{"compound": "cesium manganese uranium sulfide CsMnUS3", "space_group": "Cmcm", "method": "r²SCAN+rVV10", "convex hull distance ΔE_hull [meV per atom]": 3, "energy of cohesion [eV/atom]": 4.84, "density of states at the Fermi energy [per eV per atom]": 0.21, "band value of the electronic specific heat coefficient [mJ/(mol K²)]": 2.94, "volumetric mass density [g/cm3]": 5.28, "heat of formation with spin-orbit effects included [eV/atom]": -1.585}
{"compound": "Ni-Pt-Au compound Ni5Pt4Au", "space_group": "P4/mmm", "method": "r2SCAN", "convex hull distance ΔE_hull [meV per atom]": 32, "energy of cohesion [eV/atom]": 5.02, "density of states at the Fermi energy [per eV per atom]": 1.02, "band value of the electronic specific heat coefficient [mJ/(mol K²)]": 24.1, "volumetric mass density [g/cm3]": 15.87, "heat of formation with spin-orbit effects included [eV/atom]": -0.077}
{"compound": "scandium iron silicide Sc3FeSi3", "space_group": "C2/m", "method": "r2SCAN", "convex hull distance ΔE_hull [meV per atom]": 2, "energy of cohesion [eV/atom]": 5.16, "density of states at the Fermi energy [per eV per atom]": 0.46, "band value of the electronic specific heat coefficient [mJ/(mol K²)]": 7.63, "volumetric mass density [g/cm3]": 3.86}
{"compound": "Ba-Ca-Zn compound BaCaZn", "space_group": "P4/nmm", "method": "r²SCAN+rVV10", "convex hull distance ΔE_hull [meV per atom]": 24, "energy of cohesion [eV/atom]": 2.17, "density of states at the Fermi energy [per eV per atom]": 0.88, "band value of the electronic specific heat coefficient [mJ/(mol K²)]": 6.24, "volumetric mass density [g/cm3]": 3.80}
{"compound": "D023 hafnium trialuminide (HfAl3)", "space_group": "I4/mmm", "observed": "density = 6.31 g/cm³ (X-ray), formation enthalpy = -148 kJ/mol (at 300 K, by direct drop calorimetry)", "method": "r2SCAN", "convex hull distance ΔE_hull [meV per atom]": 0.0, "energy of cohesion [eV/atom]": 4.72, "density of states at the Fermi energy [per eV per atom]": 0.27, "band value of the electronic specific heat coefficient [mJ/(mol K²)]": 2.52, "volumetric mass density [g/cm3]": 6.39, "heat of formation with spin-orbit effects included [eV/atom]": -0.439}
{"compound": "Ba-Au-Ga compound Ba2AuGa2", "space_group": "C2/c", "method": "r2SCAN", "convex hull distance ΔE_hull [meV per atom]": 91, "energy of cohesion [eV/atom]": 3.21, "density of states at the Fermi energy [per eV per atom]": 0.44, "band value of the electronic specific heat coefficient [mJ/(mol K²)]": 5.20, "volumetric mass density [g/cm3]": 7.00, "heat of formation with spin-orbit effects included [eV/atom]": -0.577}
{"compound": "CaYIn2", "space_group": "P4/mmm", "method": "r2SCAN", "convex hull distance ΔE_hull [meV per atom]": 11, "energy of cohesion [eV/atom]": 3.34, "density of states at the Fermi energy [per eV per atom]": 0.49, "band value of the electronic specific heat coefficient [mJ/(mol K²)]": 4.60, "volumetric mass density [g/cm3]": 5.47}
{"compound": "Ti-Rh-Sn compound Ti2RhSn", "space_group": "P4/mmm", "method": "r2SCAN", "convex hull distance ΔE_hull [meV per atom]": 81, "energy of cohesion [eV/atom]": 5.06, "density of states at the Fermi energy [per eV per atom]": 0.59, "band value of the electronic specific heat coefficient [mJ/(mol K²)]": 5.52, "volumetric mass density [g/cm3]": 7.87, "heat of formation with spin-orbit effects included [eV/atom]": -0.543}
{"compound": "SrMoO2N", "space_group": "P4/mmm", "method": "r2SCAN", "convex hull distance ΔE_hull [meV per atom]": 83, "energy of cohesion [eV/atom]": 5.63, "density of states at the Fermi energy [per eV per atom]": 0.22, "band value of the electronic specific heat coefficient [mJ/(mol K²)]": 2.55, "volumetric mass density [g/cm3]": 6.12}
{"compound": "V-Mn-Fe compound V4MnFe3", "space_group": "P4/mmm", "method": "r2SCAN", "convex hull distance ΔE_hull [meV per atom]": 36, "energy of cohesion [eV/atom]": 4.59, "density of states at the Fermi energy [per eV per atom]": 0.53, "band value of the electronic specific heat coefficient [mJ/(mol K²)]": 10.00, "volumetric mass density [g/cm3]": 6.79}
{"compound": "La-Au-Zn compound LaAuZn", "space_group": "Pnma", "method": "r2SCAN", "convex hull distance ΔE_hull [meV per atom]": 0.0, "energy of cohesion [eV/atom]": 3.67, "density of states at the Fermi energy [per eV per atom]": 0.50, "band value of the electronic specific heat coefficient [mJ/(mol K²)]": 3.54, "volumetric mass density [g/cm3]": 9.75, "heat of formation with spin-orbit effects included [eV/atom]": -0.751}
{"compound": "Hf-Fe-Ru compound Hf3Fe2Ru", "space_group": "P4/mmm", "method": "r2SCAN", "convex hull distance ΔE_hull [meV per atom]": 42, "energy of cohesion [eV/atom]": 6.16, "density of states at the Fermi energy [per eV per atom]": 0.23, "band value of the electronic specific heat coefficient [mJ/(mol K²)]": 3.24, "volumetric mass density [g/cm3]": 12.98, "heat of formation with spin-orbit effects included [eV/atom]": -0.385}
{"compound": "zirconium nickel palladium arsenide Zr3NiPd3As4", "space_group": "Pm", "method": "r2SCAN", "convex hull distance ΔE_hull [meV per atom]": 19, "energy of cohesion [eV/atom]": 5.04, "density of states at the Fermi energy [per eV per atom]": 0.14, "band value of the electronic specific heat coefficient [mJ/(mol K²)]": 3.5, "volumetric mass density [g/cm3]": 8.12}
{"compound": "strontium iridium germanide Sr3Ir2Ge4", "space_group": "C2/m", "method": "r2SCAN", "convex hull distance ΔE_hull [meV per atom]": 58, "energy of cohesion [eV/atom]": 4.57, "density of states at the Fermi energy [per eV per atom]": 0.51, "band value of the electronic specific heat coefficient [mJ/(mol K²)]": 10.80, "volumetric mass density [g/cm3]": 7.48, "heat of formation with spin-orbit effects included [eV/atom]": -0.655}
{"compound": "Ba-Cu-Sn compound BaCu9Sn4", "space_group": "I4/mcm", "method": "r2SCAN", "convex hull distance ΔE_hull [meV per atom]": 0.0, "energy of cohesion [eV/atom]": 3.73, "density of states at the Fermi energy [per eV per atom]": 0.18, "band value of the electronic specific heat coefficient [mJ/(mol K²)]": 6.0, "volumetric mass density [g/cm3]": 8.36, "heat of formation with spin-orbit effects included [eV/atom]": -0.152}
{"compound": "La6CoAs2", "space_group": "Pmc21", "method": "r²SCAN+rVV10", "convex hull distance ΔE_hull [meV per atom]": 70, "energy of cohesion [eV/atom]": 4.82, "density of states at the Fermi energy [per eV per atom]": 0.77, "band value of the electronic specific heat coefficient [mJ/(mol K²)]": 16.29, "volumetric mass density [g/cm3]": 6.96}